Q: What does G0W0 from r²SCAN give for pyrochlore yttrium hafnate (Fd-3m) (start: r²SCAN)?
A: The least direct gap by G0W0 from r2SCAN is 5.40 eV and the excess of the least direct gap over the band gap by G0W0 from r2SCAN is 0.00 eV.

Task: estimate the G0W0 from r²SCAN result for CaAs2O6 (P-31m) (start: r²SCAN).
Answer: least direct gap by G0W0 from r2SCAN 7.16 eV and excess of the least direct gap over the band gap by G0W0 from r2SCAN 0.34 eV

Task: estimate the G0W0 from r²SCAN result for ordered Cd0.75Zn0.25S (P-43m) (start: r²SCAN).
Answer: least direct gap by G0W0 from r2SCAN 2.65 eV and excess of the least direct gap over the band gap by G0W0 from r2SCAN 0.00 eV

Task: estimate the G0W0 from r²SCAN result for ordered Mg0.8Zn0.2S (R3m).
Answer: least direct gap by G0W0 from r2SCAN 4.47 eV and excess of the least direct gap over the band gap by G0W0 from r2SCAN 0.00 eV

Task: estimate the G0W0 from r²SCAN result for Hg3Te2Cl2 (I213) (start: r²SCAN).
Answer: least direct gap by G0W0 from r2SCAN 3.17 eV and excess of the least direct gap over the band gap by G0W0 from r2SCAN 0.03 eV
Experimentally, it has a smallest direct gap of 2.82 eV (295 K, absorption edge).